First-principles data

## Mg₃Co₂O₆ (C2/m), spin polarisation off
r2SCAN results
formation energy from the elements: -2.2 eV atom⁻¹

## antifluorite lithium sulphide, [110], [001] shear strain component = +1.5%
PBEsol on HSE06 bands + SOC results
direction-averaged μ_e at 300 K: 128.3 cm²/(V s)

## α-germanium monotelluride
MACE-MPA-0 (machine-learned potential) results
polycrystalline shear modulus in the Voigt-Reuss-Hill approximation: 14.93 GPa
VRH-averaged elastic modulus E: 38.58 GPa
elastic stiffness c11: 72.86 GPa
elastic stiffness c12: 20.48 GPa
elastic stiffness c13: 20.36 GPa
elastic stiffness c33: 32.19 GPa
observed: shear modulus = 20 GPa (resonant ultrasound spectroscopy at room temperature), Young's modulus = 50.9 GPa (resonant ultrasound spectroscopy at room temperature)

## BaZrTe3 (Pnma)
r2SCAN results
magnetic moment: 0.0 μ_B/atom

## double perovskite Cs₂AgInF₆
HSE06, of the electrons alone, at long wavelengths results
optical birefringence: 0.000
refractive index: 1.530

## Al₅GaN₆ (P31m), under uniaxial strain of -4.5% in the [0001] direction, other dimensions fixed
PBEsol results
ε(0): 9

## TiWN2 (P-6m2)
PBEsol results
wavenumber of the lowest-lying optical phonon at the Brillouin zone centre (negative if imaginary): 227.8 cm^-1

## BaCuP (P6₃/mmc)
r2SCAN results
signed spin polarisation of the current (majority +, minority −): 0.0 %

## Sn₃S₂Se₄ (C2/m), free-standing 2D crystal, 2-layer
PET-OMat-S+D3(BJ) (machine-learned potential) results
cleavage energy: 0.4 J/m^2

## HfIrSi (P2₁3)
PBE results
magnetic moment: 0.0 μ_B/atom

## LiMnNbO4 (Imma)
r²SCAN+U results
site magnetic moment (max.): 4.00 μ_B
μ_0M: 0.00 T
energy of the lowest non-ferromagnetic order relative to the ferromagnetic state: -13 meV per magnetic atom

## CaCdZn₄ (P-6m2)
r2SCAN results
mean atomic volume: 18 Å³/atom

## KNa2BiF6 (R3)
an optimally tuned hybrid with spin-orbit coupling results
calculated energy gap: 8.1 eV

## A15 Ta₃Si (Pm-3n)
PBEsol results
mean atomic volume: 16 Å³/atom

## Zr₃N (P6₃22)
r2SCAN results
formation energy from the elements: -1.0 eV atom⁻¹

## Er₂CuSi₃ (Fmmm)
PBE results
ρ_calc: 7.30 g/cm3
decomposition energy ΔE_d (compound minus competing phases): -44 meV per atom
N(E_F): 0.27 per eV per atom

## MgNi₃N (Pm-3m)
r2SCAN results
bulk modulus B: 189 GPa

## LiNbMoO₆ (P-42₁m)
PBE results
ρ_calc: 4.66 g/cm3
decomposition energy ΔE_d (compound minus competing phases): 38 meV per atom
crystal binding energy relative to isolated atoms: 6.03 eV atom⁻¹

## RbO3Br (R3m), +1% biaxial strain in the (0001) plane, other dimensions held
r2SCAN results
remark: doubtful
average nearest-neighbor distance: 1.953 Å

## NaH₂Se(SeH) (P2₁)
rev-vdW-DF2 results
magnetic moment: 0.0 μ_B/atom

## Na₃(N₃)₂F (Immm)
HSE06 results
calculated min. direct gap: 5.60 eV
ρ_calc: 2.11 g/cm3
decomposition energy ΔE_d (compound minus competing phases): 34 meV per atom

## sodium trifluoroberyllate (P2₁)
r²SCAN+rVV10 results
lowest zone-center optical phonon frequency: 73 cm^-1
max. Gamma-point phonon frequency (incl. LO/TO splitting): 1086 cm^-1

## PbSbO2Cl (Cmcm)
r2SCAN results
O p character of the valence band edge: 44 %

## rocksalt hafnium monocarbide
PBE results
remark: without LO-TO splitting
top zone-centre optical mode: 427 cm^-1